DFT-r2SCAN gives Sc2 Zr1 [No. 12] a volume scaling exponent of the magnetic moment of 0.48 and an incompressibility K of 66.8 GPa.

r²SCAN+rVV10 gives Al1 Ba2 [No. 12] a volume scaling exponent of the magnetic moment of -0.98 and an incompressibility K of 13.0 GPa.

r²SCAN+U predicts that Cu2 Mn1 O6 Te1 [No. 146] has a volume scaling exponent of the magnetic moment of 0.23 and an incompressibility K of 159 GPa.

DFT-r2SCAN predicts that EuMgPb [Pnma] has a volume scaling exponent of the magnetic moment of 0.00 and an incompressibility K of 37.5 GPa.

r²SCAN+U predicts that wilhelmkleinite (ZnFe2(AsO4)2(OH)2) has a volume scaling exponent of the magnetic moment of 0.06 and an incompressibility K of 97.6 GPa.

DFT-r2SCAN gives Al3 Co4 Ti1 [No. 139] a volume scaling exponent of the magnetic moment of 2.55 and an incompressibility K of 175 GPa.

DFT-r2SCAN gives Gd2Ni2Al [Immm] a volume scaling exponent of the magnetic moment of 0.10 and an incompressibility K of 90.4 GPa.

DFT-r2SCAN gives Ti2VAg [P4/mmm] a volume scaling exponent of the magnetic moment of 2.88 and an incompressibility K of 113 GPa.

DFT-r2SCAN gives Hf4 In5 Sc1 [No. 123] a volume scaling exponent of the magnetic moment of 0.96 and an incompressibility K of 98.5 GPa.

r²SCAN+U gives Cs2 F6 K1 Ni1 [No. 139] a volume scaling exponent of the magnetic moment of 0.13 and an incompressibility K of 41.1 GPa.

DFT-r2SCAN gives Al1 Ga2 Y5 [No. 140] a volume scaling exponent of the magnetic moment of 0.59 and an incompressibility K of 60.2 GPa.

DFT-r2SCAN gives Au1 Cu2 Sc8 [No. 12] a volume scaling exponent of the magnetic moment of 1.95 and an incompressibility K of 67.4 GPa.

DFT-r2SCAN predicts that Mn1 Ru3 V4 [No. 123] has a volume scaling exponent of the magnetic moment of 3.80 and an incompressibility K of 184 GPa.

DFT-r2SCAN gives Sc2CuGe [P21/m] a volume scaling exponent of the magnetic moment of 0.28 and an incompressibility K of 93.1 GPa.

DFT-r2SCAN predicts that Al1 B2 Cr1 Mn1 [No. 38] has a volume scaling exponent of the magnetic moment of 3.48 and an incompressibility K of 173 GPa.

DFT-r2SCAN predicts that Co1 Pt1 Ru1 Ta1 [No. 47] has a volume scaling exponent of the magnetic moment of 1.90 and an incompressibility K of 253 GPa.

Experimentally, ZrMn2 (P63/mmc) has a bulk modulus of 150 GPa (powder, high-pressure X-ray diffraction). DFT-r2SCAN predicts that ZrMn2 [P63/mmc] has a volume scaling exponent of the magnetic moment of 1.19 and an incompressibility K of 84.2 GPa.

DFT-r2SCAN gives Co3 S8 Ta2 [No. 55] a volume scaling exponent of the magnetic moment of 0.62 and an incompressibility K of 31.6 GPa.

DFT-r2SCAN predicts that Cu1 Rh3 Sr2 [No. 166] has a volume scaling exponent of the magnetic moment of 2.51 and an incompressibility K of 99.7 GPa.

DFT-r2SCAN gives Ca2 N1 Ni1 Pt1 [No. 123] a volume scaling exponent of the magnetic moment of 0.75 and an incompressibility K of 88.8 GPa.

DFT-r2SCAN gives Mn1 Ni3 Zr2 [No. 194] a volume scaling exponent of the magnetic moment of 1.27 and an incompressibility K of 152 GPa.

DFT-r2SCAN predicts that 3C-BaOsO3 has a volume scaling exponent of the magnetic moment of 0.91 and an incompressibility K of 194 GPa.

r²SCAN+rVV10 gives Gd1 S2 Tl1 [No. 166] a volume scaling exponent of the magnetic moment of 0.00 and an incompressibility K of 51.2 GPa.

DFT-r2SCAN gives Ru3 Ta2 [No. 139] a volume scaling exponent of the magnetic moment of 2.07 and an incompressibility K of 249 GPa.